DFT results

HSE06 predicts that manganese palladium sulfide (MnPdS2) in R-3m has a theoretical electronic band gap of 0.00 eV. r²SCAN predicts that CsPt4O8 in R-3m has an average Bader volume per Cs atom of 36.9 Å³, an average Bader volume per Pt atom of 14.4 Å³ and an average Bader volume per O atom of 13.1 Å³. HSE06 gives Sm4Si2O7Se3 in I41/amd (remark: 4f levels left out) a theoretical electronic band gap of 3.25 eV. r2SCAN+rVV10 gives Ba3(AsO4)2 (barium orthoarsenate) in R-3m a volume per atom of 15.6 Å³ per atom. Experimentally, Ba3(AsO4)2 (R-3m) has a volume of 15.63 Å³/atom (diffraction). r²SCAN predicts that the YZn/O-terminated diamond (001) interface has an interface energy per unit area of -7.21 J/m2. r2SCAN+rVV10 with HSE06 band edges gives a N atom occupying a Te lattice site (NTe) in Cd4TeSeS2 in I-42m (Δμ at the growth limit of lowest defect ΔHf) a defect formation energy ΔHD,q (q = +1, EF = EV) of 3.88 eV, a defect formation energy ΔHD,q (q = 0, EF = EV) of 3.60 eV and a defect formation energy ΔHD,q (q = -1, EF = EV) of 3.70 eV. r²SCAN gives a HgAg2SiS4(001) slab in I-42m (terminated by a half-occupied layer of Ag, with 2 S beneath) an Ag surface-atom displacement along the outward normal, referenced to the slab center of -1.14 Å. r2SCAN + SOC gives PbNa4Ge2S6 in C2 a band gap Eg including spin-orbit coupling (r2SCAN) of 2.07 eV. In the lab, PbNa4Ge2S6 (monoclinic) shows a band gap of 2.43 eV.